non-crystalline (SnO2)0.5(ZnO)0.233(Ga2O3)0.111(ZrO2)0.156; r²SCAN+rVV10 (remark: a learned potential made the glass); harmonic heat capacity (100 K) 0.177 J/(g K); harmonic heat capacity (150 K) 0.265 J/(g K); harmonic heat capacity (200 K) 0.334 J/(g K); harmonic heat capacity (250 K) 0.385 J/(g K); harmonic heat capacity (300 K) 0.422 J/(g K); harmonic heat capacity (400 K) 0.470 J/(g K)
Ba16Mn7SnO32 [C2/m]; r²SCAN+U; formation energy -2.63 eV/atom
SrMgMn(PO4)2 [P-1]; HSE06; calculated band gap 5.24 eV
Bi4Si3O12 (110) [I-43d] on CdS (110) [F-43m]; r²SCAN+rVV10; work of separation 0.473 J/m²; shortest distance across 2.30 Å; interface dipole -0.838 eV
Zn2Ag4Zr3 [No. 66]; r²SCAN; absorption of a small sphere in water (400 to 700 nm) 14 μm²/μm³; absorption of a small sphere in water (700 to 1350 nm) 3.0 μm²/μm³
In5Cu [No. 123]; PET-OMat-S (machine-learned potential); volume 24.2 Å³/atom
non-crystalline (SnO2)0.51(GeO2)0.29(WO3)0.2; r²SCAN+rVV10 (remark: a learned potential made the glass); harmonic heat capacity (100 K) 0.163 J/(g K); harmonic heat capacity (150 K) 0.239 J/(g K); harmonic heat capacity (200 K) 0.298 J/(g K); harmonic heat capacity (250 K) 0.343 J/(g K); harmonic heat capacity (300 K) 0.378 J/(g K); harmonic heat capacity (400 K) 0.425 J/(g K)
Zn6PdSc2 [No. 12]; r²SCAN; elastic constant (C46) 22.3 GPa
BeP2O6 [No. 14]; r²SCAN + SOC; r2SCAN gap with the coupling 6.98 eV
GaSc3As4 [No. 215]; r²SCAN; volume 27.1 Å³/atom
GaPd2Hf2Sb [No. 122]; r²SCAN; mean longitudinal polar phonon 25 meV
zinc-blende GaAs [No. 216], B_Ga–Be_Ga complex; HSE06; net spin moment (charge -1) 0 μB
Ba2GdC2O6F3 [No. 60]; r²SCAN shifted to the HSE06 gap; refractive index at 589 nm (along a) 1.64; refractive index at 589 nm (along b) 1.60; refractive index at 589 nm (along c) 1.65
Cu4LaSi2 [No. 65]; r²SCAN; resistivity times mean free path along worst axis 14.2 ×10⁻¹⁶ Ω m²
GdSiBO5 [P31]; r²SCAN; distance to the valence top of the other spin 0.01 eV
BiAgTeSe [No. 160], temperature: 300, bands: hse06, carriers: holes, doping: 19; AMSET without the carriers' screening of phonons (r²SCAN's bands fitted to HSE06's, with spin-orbit coupling); share of polar phonons in the pure crystal's scattering of holes at 300 K 84 %; rate at which polar phonons scatter holes in the pure crystal at 300 K 36.3 per ps; conductivity with 10¹⁹ holes per cm³ at 300 K by AMSET 282 S/cm; Seebeck coefficient with 10¹⁹ holes per cm³ at 300 K by AMSET 309 μV/K
AsOF [Cc]; r²SCAN+rVV10; volume 15.8 Å³/atom
VInO4-III, +2.25% shear, axes [010] and [001]; BLYP (remark: without LO-TO splitting); highest zone-center phonon frequency 893 cm-1; vs experiment: unstrained VInO4 (Cmcm): highest zone-centre phonon = 918 cm⁻¹ (Raman)
Au3AgCs6I2 [No. 107]; MACE-MPA-0+D3(BJ) (machine-learned potential); formation energy -0.70 eV/atom
K2MgH4 [I4/mmm], Sc on Mg's site; r²SCAN with HSE06 band edges; emission width at 300 K (hole capture at charge 0) 0.76 eV
kesterite ZnCu2GeS4 [No. 82]; r²SCAN; mean linear thermal expansion (100 K) 4.6 ppm/K; mean linear thermal expansion (200 K) 8.6 ppm/K; mean linear thermal expansion (300 K) 10.0 ppm/K; mean linear thermal expansion (400 K) 10.6 ppm/K; mean linear thermal expansion (500 K) 10.9 ppm/K; mean linear thermal expansion (700 K) 11.2 ppm/K
NiDy2As2 [No. 194]; HSE06; undoped Seebeck coefficient (300 K) -10 μV/K; undoped Seebeck coefficient (600 K) -20 μV/K; undoped Seebeck coefficient (900 K) -25 μV/K
ordered Mg0.25Cd0.5Zn0.25Te [No. 25]; r²SCAN+D3(BJ); hole mass (harmonic mean over directions) 0.288 m_e
leonardsenite (MgAlF5·2H2O); r²SCAN; bulk modulus 72 GPa
Cr2MoO6 [P42/mnm]; r²SCAN+U; net magnetic moment 0.00 μB/atom
titanite-type CaGe2O5 [No. 15], uniaxial [010] strain of -3%; r²SCAN; static dielectric constant 11.1; vs experiment: unstrained CaGe2O5 (phase not stated): static permittivity = 10.9 (ceramic, at 10 GHz)
GaRa2GeN [No. 11]; HSE06; calculated least direct gap 0.75 eV; calculated band gap with spin-orbit coupling 0.48 eV; calculated least direct gap with spin-orbit coupling 0.74 eV
Li4PbO4 [Cmcm]; r²SCAN, quasi-harmonic to first order; mean linear thermal expansion at 300 K by r2SCAN 14.7 10⁻⁶/K; mean Grüneisen parameter at 300 K by r2SCAN 1.05; thermal pressure coefficient at 300 K by r2SCAN 2.95 MPa/K; thermal expansion along a at 300 K by r2SCAN 9.4 10⁻⁶/K; thermal expansion along b at 300 K by r2SCAN 28.6 10⁻⁶/K; thermal expansion along c at 300 K by r2SCAN 6.1 10⁻⁶/K
BaZn(BO3)F [P-6]; r²SCAN shifted to the HSE06 gap; onset of direct absorption at 1 per μm 6.14 eV; calculated onset above band gap 0.67 eV; onset of direct absorption at 10 per μm 7.93 eV; direct absorption at 589 nm 0.00 per μm; efficiency of an ideal solar cell 0.5 μm thick by direct absorption 0.0 %
KScC2N4 [No. 60]; HSE06; calculated least direct gap 4.61 eV
Pd7Mn3 [No. 12]; r²SCAN; shear modulus 57 GPa; Young's modulus 153 GPa
IrB [No. 187]; r²SCAN (remark: elastically unstable); elastic constant (C11) 322 GPa; elastic constant (C12) 373 GPa; elastic constant (C13) 196 GPa; elastic constant (C33) 812 GPa; elastic constant (C44) 126 GPa